Computed values

Sr$_{2}$RhZn$_{3}$Ge$_{4}$ (P-4m2, #115) | DFT-r2SCAN | shear modulus μ: 28.9 GPa | Young's modulus (Y): 76.4 GPa | negative ratio of transverse to axial strain: 0.32 | ρ: 6.39 g/cm^3 | bulk modulus (K): 71.2 GPa | universal anisotropy: 0.37
C$_{22}$H$_{22}$I$_{8}$N$_{4}$S$_{4}$ (P-1, #2) | r²SCAN+rVV10 | 2p orbital population per C atom (occupied states): 2.7 | centroid of the occupied C 2p PDOS (E$_{VBM}$ = 0): -5.40 eV | 1s orbital population per H atom (occupied states): 0.6 | centroid of the occupied H 1s PDOS (E$_{VBM}$ = 0): -6.36 eV | 2p orbital population per N atom (occupied states): 3.3 | centroid of the occupied N 2p PDOS (E$_{VBM}$ = 0): -5.55 eV
Sr2Pt3GeSi4 (P-4m2) | DFT-r2SCAN | density of states at the Fermi level: 0.38 per eV per atom
TiGe (Cmmm, #65) | GW (G0W0@PBEsol) | density of states within about 0.2 eV of the Fermi energy: 0.501 states/eV per atom | average band velocity magnitude at E$_{F}$: 4.050 10⁵ m/s
ZrRu(110) [Pm-3m]/K$_{2}$HgO$_{2}$(001) [I4/mmm] junction | r²SCAN+rVV10 (remark: this method failed a lab check: work of separation) | interface separation energy: 1.63 J m-2
alpha-Zn$_{3}$V$_{2}$O$_{8}$, point defect $\mathrm{Fe_{Zn}}$ (site 1 of 2), 1-in-6 replacement | DFT-r2SCAN (remark: doubtful) | calculated widest band gap in the vicinity of the Fermi level: 1.378 eV [observed: undoped Zn3V2O8 (Cmce): band gap = 2.96 eV (powder, UV-vis absorption edge with integrating sphere)]
Hf$_{4}$GaGeC$_{2}$ (P-6m2, #187), (11-20) face, 6.5 Å slab | HISS | work function: 3.35 eV
AgCuCdGeSe$_{4}$ (I-4, #82) | DFT-HSE06 | calculated band gap: 0.78 eV
LiAuF4 (C2/c), electrons | r²SCAN+SOC | thermoelectric power at 600 K and a carrier density of 1e+18 cm⁻³: -842 μV K⁻¹ | thermoelectric power at 600 K and a carrier density of 1e+19 cm⁻³: -643 μV K⁻¹ | thermoelectric power at 600 K and a carrier density of 1e+20 cm⁻³: -445 μV K⁻¹ | thermoelectric power at 600 K and a carrier density of 1e+21 cm⁻³: -247 μV K⁻¹
Pb2ZrTiO6 (P4mm) | DFT-r2SCAN | average frequency weighted by the Pb partial VDOS: 69 cm-1 | average frequency weighted by the Zr partial VDOS: 224 cm-1 | average frequency weighted by the Ti partial VDOS: 328 cm-1 | average frequency weighted by the O partial VDOS: 373 cm-1
zinc-blende AlAs (F-43m, #216), $\mathrm{V_{As}}$-$\mathrm{Si_{Al}}$ pair | DFT-HSE06 (remark: Si_Al–v_As can rearrange into a lower defect) | spin magnetic moment in the +2 charge state: 0 Bohr magnetons | spin magnetic moment in the 0 charge state: 0 Bohr magnetons | spin magnetic moment in the -1 charge state: 1 Bohr magnetons
Fe2RhSe4 (C2/m) | r²SCAN+rVV10 | intraband plasma frequency: 1.50 eV | Fermi velocity v$_{F}$ (rms): 2.04 ×10⁵ m/s | bulk resistivity × electron mean free path: 48.7 ×10⁻¹⁶ Ω m² | min. plasma freq.: 1.19 eV | ω$_{p}$,max: 1.66 eV | electrical resistivity times electron mean free path (ρ·λ) for transport along the best axis: 38.2 ×10⁻¹⁶ Ω m²
KNb4O5F (P4/mmm) | DFT-r2SCAN | shear modulus μ: 97 GPa | Young's modulus (Y): 241 GPa
Rb3USe4 (P2/c) | r²SCAN+rVV10 | 4p orbital population per Rb atom (occupied states): 6.0 | centroid of the occupied Rb 4p PDOS (E$_{VBM}$ = 0): -10.36 eV | 6d orbital population per U atom (occupied states): 2.6 | 5f orbital population per U atom (occupied states): 2.8 | centroid of the occupied U 5f PDOS (E$_{VBM}$ = 0): -0.58 eV | 4p orbital population per Se atom (occupied states): 4.7
Ag$_{3}$PS$_{4}$(100) [Pmn2$_{1}$] grown on GaN(110) [F-43m] | r²SCAN+rVV10 with HSE06 band edges | VBO (Ag$_{3}$PS$_{4}$ − GaN): -0.0601 eV | CBO (Ag$_{3}$PS$_{4}$ − GaN): -0.768 eV
Co$_{2}$(TeO$_{3}$)Cl$_{2}$ (P2$_{1}$/m, #11) | r²SCAN+U+rVV10 | rate of change of the band gap with pressure: -16.7 meV/GPa | calculated volumetric deformation potential of the energy gap: 0.82 eV | calculated a$_{V}$ (lowest direct gap): 0.92 eV | logarithmic volume derivative of the magnetic moment: 0.03 | bulk modulus (K): 49.1 GPa
Ca$_{2}$CeN$_{2}$ (R-3m, #166) | r²SCAN+rVV10 | mean net atomic charge of Ce from Bader analysis: 1.86 e | mean net atomic charge of N from Bader analysis: -1.87 e
Pd$_{6}$AgSb (P4/mmm, #123) | DFT-r2SCAN | interband part of Im ε(ω) at a photon energy of 0.5 eV: 75 | interband part of Im ε(ω) at a photon energy of 0.75 eV: 65 | interband part of Im ε(ω) at a photon energy of 1 eV: 48 | interband part of Im ε(ω) at a photon energy of 1.25 eV: 35 | interband part of Im ε(ω) at a photon energy of 1.5 eV: 27 | interband part of Im ε(ω) at a photon energy of 2 eV: 20
Tm2Te5 (Cmcm) | r²SCAN+rVV10 | ΔE$_{f}$: -1.14 eV atom⁻¹
NbRuPd (Cmcm, #63) | DFT-r2SCAN | volume per atom: 15.4 A^3/atom
Sm$_{6}$MoO$_{12}$ (R-3, #148) | DFT-r2SCAN | bulk elastic modulus: 148 GPa
MnCuZnGa (Pmmm, #47) | Meep, on r²SCAN | wire-grid polarizer extinction ratio at 193 nm: 16.7 dB | wire-grid transmission for the passed polarisation at 193 nm: 29 %
CoAl(110) [Pm-3m]/GaN(110) [F-43m] junction | r²SCAN+rVV10 (remark: this method failed a lab check: work of separation) | interface separation energy: 2.21 J m-2
C6H9N5O4 (P-1) | r²SCAN+rVV10 | electron DOS mass m$_{de}$: 6.4 m_0 | effective density of states in the conduction band at 300 K: 4e+20 cm⁻³ | gap to the next-higher conduction band: 0.18 eV | effective mass of a hole (m*$_{h}$): 4.2 m_0 | DOS effective mass m*$_{DOS}$ (holes): 11 m_0 | N$_{v}$ at 300 K: 9.7e+20 cm⁻³
Mn$_{3}$Pt (P6$_{3}$/mmc, #194) | DFT-r2SCAN | bulk elastic modulus: 120 GPa [observed: Mn3Pt (Pm-3m): bulk modulus = 111 GPa]
VNi$_{12}$Sb$_{3}$ (P4/mmm, #123) | DFT-r2SCAN | mean net atomic charge of V from Bader analysis: 1.15 e | mean net atomic charge of Ni from Bader analysis: -0.17 e | mean net atomic charge of Sb from Bader analysis: 0.28 e
CsCuTe$_{3}$ (C2/c, #15) | DFT-HSE06 | ΔE$_{f}$: -0.47 eV atom⁻¹
ZnZr$_{6}$Sn (P-6m2, #187) | PET-OMAD-S (machine-learned potential) | lowest Γ-point phonon frequency excluding acoustic modes (imaginary reported as negative): 78.30 cm-1
KDySiS$_{4}$ (P2$_{1}$, #4) | DFT-r2SCAN | electron effective mass along b: 0.88 m_0 | electron effective mass at 4° from the a axis: 1.1 m_0 | effective electron mass at 4° to the ab-plane normal: 7.5 m_0
BaMn2Sn2 (I4/mmm) | DFT-PBEsol (remark: doubtful: a reported test of magnetic order or of stability may not show what is said of it) | lowest Γ-point phonon frequency excluding acoustic modes (imaginary reported as negative): 25.62 cm-1
calcium tin nitride (CaSnN2) (P4/nmm) | DFT-r2SCAN | lowest photon energy hν with α ≥ 10 μm⁻¹: 2.692 eV | reflectivity R(λ = 589 nm): 21.43 % | refractive index at a wavelength of 589 nm: 2.713 | k (589 nm): 0.158 | refractive index at a wavelength of 193 nm: 2.107 | k (193 nm): 1.466
RuRh6Zn (P4/mmm) | DFT-r2SCAN | electric field gradient V$_{zz}$ at Ru: -0.34 ×10²¹ V/m² | (V$_{xx}$ − V$_{yy}$)/V$_{zz}$ at the Ru site: 0.00 | absolute value of the nuclear quadrupole coupling constant of ruthenium: 3.79 MHz | highest ν$_{NQR}$(Ru): 1.14 MHz | electric field gradient V$_{zz}$ at Zn: 1.01 ×10²¹ V/m² | (V$_{xx}$ − V$_{yy}$)/V$_{zz}$ at the Zn site: 0.00